Simulation summary

At the PBEsol level, Se (Pmma) shows a density of states within about 0.4 eV of the Fermi energy of 0.497 states/eV per atom.
At the r2SCAN level, LiCa3 (Pm-3m) shows a density of states within about 0.4 eV of the Fermi energy of 0.941 states/eV per atom.
According to PBEsol, Cd2Nb (Fddd) (constrained to the Mg2Nb lattice) has a density of states within about 0.4 eV of the Fermi energy of 0.697 states/eV per atom.
At the PBEsol level, La2Bi (I4/mmm) shows a density of states within about 0.4 eV of the Fermi energy of 1.193 states/eV per atom.
According to PBEsol, Nb has a density of states within about 0.4 eV of the Fermi energy of 1.334 states/eV per atom.
According to revPBE, an As_S center in InTaS2Se2 (P21/c) (dopant: As, 6.25%) (remark: doubtful: the average over energy may be far from the value at the Fermi level itself, and can even change the other way) has a density of states within about 0.4 eV of the Fermi energy of 0.303 states/eV per atom.
At the PBE level, a Cd_In center (next to 1 P and 3 Sb) in ordered InP0.5Sb0.5 (R3m) (dopant: Cd, 7.14%) shows a density of states within about 0.4 eV of the Fermi energy of 0.142 states/eV per atom.
According to PBEsol, ordered Hf0.75Zr0.25C (Pm-3m) has a density of states within about 0.4 eV of the Fermi energy of 0.148 states/eV per atom, a Voigt–Reuss–Hill shear modulus of 187.2 GPa, an isotropic Young's modulus in the Voigt–Reuss–Hill (VRH) scheme of 449.6 GPa, a highest Gamma-point phonon wavenumber of the calculated cell of 575.9 cm^-1, an enthalpy of mixing ΔH_mix from the Fm-3m end members ZrC and HfC of 3.406 meV atom⁻¹ and a Poisson's ratio (Hill) of 0.201.
According to PBE, a neutral Pt-on-Ge antisite in Pt4GeSi (C2/m) (24-atom cell) has a density of states within about 0.4 eV of the Fermi energy of 0.395 states/eV per atom.
According to LAK, TiMo2NiGe8 (Pm) has a density of states within about 0.4 eV of the Fermi energy of 0.312 states/eV per atom.
At the PBEsol level, ordered Hf0.5Zr0.5TaO4 (Pm) shows a density of states within about 0.4 eV of the Fermi energy of 0.395 states/eV per atom.
At the PBE level, a sheet of TaSn2Se6 shows a density of states within about 0.4 eV of the Fermi energy of 0.252 states/eV per atom.
According to PBEsol, C14 Laves phase TiFe2 (remark: doubtful) has a density of states within about 0.4 eV of the Fermi energy of 1.119 states/eV per atom, a DOS spin polarization near E_F of -6.53 % and a largest local spin magnetic moment μ_spin of 1.723 μB. As measured, it has an ordered moment of 1.4 μB (for Fe, the largest, on the 6h site, at 4 K).
At the PBEsol level, La4PSe3 (Pm-3m) shows a density of states within about 0.4 eV of the Fermi energy of 0.486 states/eV per atom, a Voigt–Reuss–Hill shear modulus of 41.17 GPa, an isotropic Young's modulus in the Voigt–Reuss–Hill (VRH) scheme of 105.3 GPa, a highest Gamma-point phonon wavenumber of the calculated cell of 220.8 cm^-1, a Poisson's ratio (Hill) of 0.279 and a v_L (polycrystal) of 4.612 km s⁻¹.
According to AM05, rock-salt ScN (Fm-3m) has a density of states within about 0.4 eV of the Fermi energy of 0.042 states/eV per atom.
At the PBEsol level, PdAsS (P213) shows a density of states within about 0.4 eV of the Fermi energy of 0.449 states/eV per atom, a Voigt–Reuss–Hill shear modulus of 43.61 GPa, an isotropic Young's modulus in the Voigt–Reuss–Hill (VRH) scheme of 116.9 GPa, a second-order elastic constant C11 of 199.7 GPa, a second-order elastic constant C12 of 82.79 GPa and a second-order elastic constant C44 of 35.81 GPa.